DFT results

In3Sc10Te3 [P-62m, No. 189] by DFT-r2SCAN -> rigidity modulus 46.8 GPa, Young's modulus (Y) 116 GPa, Poisson's ratio 0.24, density ρ 5.27 g/cc, bulk modulus of elasticity 72.4 GPa, universal anisotropy index (5G_V/GR + KV/KR − 6) 0.06
InSb-IV [Cmcm, No. 63] by r2SCAN+rVV10 -> rigidity modulus 21 GPa, Young's modulus (Y) 55 GPa; vs experimental value: InSb (zincblende, F-43m): shear modulus = 24.2 GPa (isotropic polycrystal average), Young's modulus = 61.9 GPa (isotropic polycrystal average)
Ag2AuCa3 [Cmmm, No. 65] by DFT-r2SCAN -> rigidity modulus 16.6 GPa, Young's modulus (Y) 44.2 GPa, Poisson's ratio 0.33, density ρ 6.02 g/cc, bulk modulus of elasticity 44.3 GPa, universal anisotropy index (5G_V/GR + KV/KR − 6) 0.28
Ge5Y3 [Fdd2, No. 43] by DFT-r2SCAN -> rigidity modulus 46.5 GPa, Young's modulus (Y) 116 GPa, Poisson's ratio 0.25, density ρ 6.08 g/cc, bulk modulus of elasticity 78.2 GPa, universal anisotropy index (5G_V/GR + KV/KR − 6) 0.20
Ba2O18Ru7 [P-1, No. 2] by DFT-r2SCAN -> rigidity modulus 70.6 GPa, Young's modulus (Y) 180 GPa, Poisson's ratio 0.28, density ρ 6.46 g/cc, bulk modulus of elasticity 131 GPa, universal anisotropy index (5G_V/GR + KV/KR − 6) 0.45
C5TiZr4 [R-3m, No. 166] by DFT-r2SCAN -> rigidity modulus 171 GPa, Young's modulus (Y) 412 GPa
Ca3LaRh [C2/m, No. 12] by DFT-r2SCAN -> rigidity modulus 12.8 GPa, Young's modulus (Y) 32.7 GPa, Poisson's ratio 0.28, density ρ 3.41 g/cc, bulk modulus of elasticity 24.2 GPa, universal anisotropy index (5G_V/GR + KV/KR − 6) 0.31
C8H4CuN2O4 [Pnma, No. 62] by r2SCAN+rVV10 -> rigidity modulus 10.1 GPa, Young's modulus (Y) 27.7 GPa, Poisson's ratio 0.36, density ρ 2.28 g/cc, bulk modulus of elasticity 30.8 GPa, universal anisotropy index (5G_V/GR + KV/KR − 6) 27
Y6P5Se [C2/m] by DFT-r2SCAN -> rigidity modulus 64.2 GPa, Young's modulus (Y) 156 GPa, Poisson's ratio 0.21, density ρ 4.60 g/cc, bulk modulus of elasticity 90.0 GPa, universal anisotropy index (5G_V/GR + KV/KR − 6) 0.41
defect stannite In2Se4Zn [I-42m, No. 121] by r2SCAN+rVV10 -> rigidity modulus 20.3 GPa, Young's modulus (Y) 51.8 GPa, Poisson's ratio 0.28, density ρ 5.39 g/cc, bulk modulus of elasticity 39.2 GPa, universal anisotropy index (5G_V/GR + KV/KR − 6) 1.2; vs experimental value: In2Se4Zn (tetragonal, I-4): density = 5.443 g/cm³ (calculated from measured lattice constants)
CuO [P42/m] by r2SCAN+U -> rigidity modulus 45 GPa, Young's modulus (Y) 125 GPa; vs experimental value: CuO (C2/c): shear modulus = 47 GPa (polycrystal, measured elastic data extrapolated to full density), Young's modulus = 125 GPa (polycrystal, measured elastic data extrapolated to full density)
YAB (Al3B4O12Y) by DFT-r2SCAN -> rigidity modulus 92 GPa, Young's modulus (Y) 239 GPa
Ho2Re2C3 [C2/m] by DFT-PBEsol -> rigidity modulus 108 GPa, Young's modulus (Y) 272 GPa
PdY3 [Pnma, No. 62] by DFT-r2SCAN -> rigidity modulus 19 GPa, Young's modulus (Y) 51 GPa
CaTe4Y2 [P2/m, No. 10] by DFT-r2SCAN -> rigidity modulus 23 GPa, Young's modulus (Y) 57 GPa
AuCu4Sc [F-43m, No. 216] by DFT-r2SCAN -> rigidity modulus 54.9 GPa, Young's modulus (Y) 146 GPa, Poisson's ratio 0.33, density ρ 10 g/cc, bulk modulus of elasticity 146 GPa, universal anisotropy index (5G_V/GR + KV/KR − 6) 0.01